First-principles data

Within DFT-PBEsol, WZ indium(III) phosphide (-2.4% biaxial strain parallel to (11-20)) is found to have a calculated lowest direct band-gap energy E_dir of 0.726 eV. In experiments on InP (P63mc), the band gap is 1.42 eV (nanostructure, 300 K, photoluminescence).
wurtzite BAs in P63mc was studied in DFT-r2SCAN, where its powder d_eff equals 5.47 pm/V, its maximum SHG coefficient d for parallel pump and harmonic polarizations equals 10.3 pm/V and its Miller δ equals 0.010 pm/V.